Calculated properties

DFT-r2SCAN gives LaCeAsO2 (I4mm) (remark: One compound that might be among its lowest competing phases, Ce16O27 (from the Materials Project, space group P1, with 86 atoms in its primitive cell), went uncalculated, so the energy above the hull may be too low) a formation energy relative to the convex hull of 25 meV per atom.
r2SCAN+rVV10 gives Na2CaZrSe4 (P2/m) a formation energy relative to the convex hull of 26 meV per atom, a crystal binding energy relative to isolated atoms of 4.37 eV atom⁻¹ and a ρ of 4.23 g/cm³.
r2SCAN+rVV10 predicts that Cs2Tb6N2Te7 (C2/m) (remark: 4f levels left out) has a formation energy relative to the convex hull of 0.0 meV per atom, a ρ of 6.40 g/cm³ and an energy of formation including the spin-orbit interaction of -1.760 eV atom⁻¹.
r2SCAN+rVV10 predicts that C24H28I2N4Pd (P-1) has a formation energy relative to the convex hull of 166 meV per atom, a crystal binding energy relative to isolated atoms of 4.76 eV atom⁻¹, a ρ of 1.94 g/cm³ and an energy of formation including the spin-orbit interaction of -0.061 eV atom⁻¹.